Simulation summary

Ba2Ag8Se7 (Pmn2_1) by DFT (r2SCAN) → E above hull 0.0 meV atom⁻¹, energy of cohesion 3.31 eV/atom, density 6.68 g/cm^3
MgLa2MoO6 (C2/m), Au_{Mg} defect, 1 in 4 by BEEF-vdW → electronic density of states near the Fermi level (within about 0.4 eV) 0.290 states/eV per atom, spin polarization P close to the Fermi level 94.77 %, cell spin magnetic moment 7 μ_B, highest spin moment of any atom 1.385 μ_B
Rb2NbI5Br (I4mm) by r²SCAN+rVV10 shifted to the HSE06 gap → calculated energy difference ΔE (absorption onset minus band gap) 0.56 eV, optical absorption edge at 10 μm⁻¹ (direct transitions only) 2.48 eV, direct optical absorption coefficient α at λ = 589 nm 2.2 per μm, limiting efficiency of a 0.5-micrometre-thick solar cell based on the direct absorption spectrum 17.2 %
AgTiF6 (P-1), start: r²SCAN by G0W0@r²SCAN → r2SCAN+G0W0 band gap 3.52 eV, G0W0/r2SCAN lowest spin-allowed direct bandgap 3.53 eV, spin splitting of the conduction band edge (r2SCAN+G0W0) 0.00 eV, energy separation between the spin-up and spin-down valence band maxima in single-shot GW starting from r2SCAN 0.00 eV
AuBi3 (P2_1/m) by r²SCAN+rVV10 → second-order elastic constant C46 -2.7 GPa
Nb6IrSb (Pm-3) by DFT (r2SCAN) → formation energy -0.3 eV/atom
MgZr2Cu6 (P6/mmm) by DFT (r2SCAN) → L* value 80, CIE a* 7, yellowness (b*) 4, CIELAB chroma C* 8
alpha-MoO3 by HSEsol → atomic volume 14 Å3/atom; vs measured: volume 12.69 Å³/atom (diffraction)
Ce2Ir7 (R-3m) by DFT (r2SCAN) → plasma energy ħω_p 2.09 eV, √⟨v_F²⟩ 1.83 ×10⁵ m/s, ρ_0 × λ 22.6 ×10⁻¹⁶ Ω m², plasma frequency along the direction where it is lowest 2.01 eV, maximum plasma frequency 2.13 eV, ρλ product along the best axis 21.8 ×10⁻¹⁶ Ω m²
EuY3(PO4)4 (Cm) by DFT (r2SCAN) → E above hull 3 meV atom⁻¹, energy of cohesion 6.28 eV/atom, density 4.56 g/cm^3
Mg2InSbTe2 (Pmn2_1) by G0W0@r²SCAN, with spin-orbit coupling where it matters, at 300 K → G0W0 hole density-of-states effective mass 0.66 m0
MnPd4Pt (P2/m) by DFT (r2SCAN) → Fermi-level density of states 1.14 per eV per atom